Computed values

When ZnCO3 (R-3c) at ambient pressure is measured, the heat capacity is 79.7 J/(mol K) (298.15 K, evaluated table of thermochemical data) and the standard entropy is 82.4 J/(mol K) (298.15 K). When ZnCO3 (calcite type, R-3c) at ambient pressure is measured, the linear thermal expansion coefficient is 9.07 10⁻⁶/K (in the basal plane, 298 K). When smithsonite (ZnCO₃) [R-3c] (at 2.5 GPa) is calculated with PBEsol, the frequency of the lowest Γ-point optical mode (negative values denote imaginary frequencies) is 146.6 1/cm, the average linear thermal expansion coefficient at 300 K is 9.646 ppm/°C, the Grüneisen parameter at 300 K is 1.394, the C_p(300 K) is 79.10 J/(mol K) and the absolute entropy at 298.15 K is 78.90 J/(mol K).